Formula & Space group & Case & Method & Remark & Atomic volume [Å^3/atom] & measured \\
\hline
Co$_{4}$PtNi$_{4}$ & I4/mmm & -1.2% strain applied along the [100] axis & EAM (force field) & - & 11 & - \\
CO$_{2}$-III & - & - & r²SCAN+D3(BJ) & doubtful: two programs disagree under rVV10 & 14 & CO2 (Pa-3): volume = 14.82 Å³/atom (150 K, diffraction) \\
BaCoO$_{2}$ & P3$_{1}$21 & - & r²SCAN+U & - & 17 & volume = 16.62 Å³/atom (diffraction) \\
TiPtAl$_{5}$ & P4/mmm & - & HSE06 & - & 16 & - \\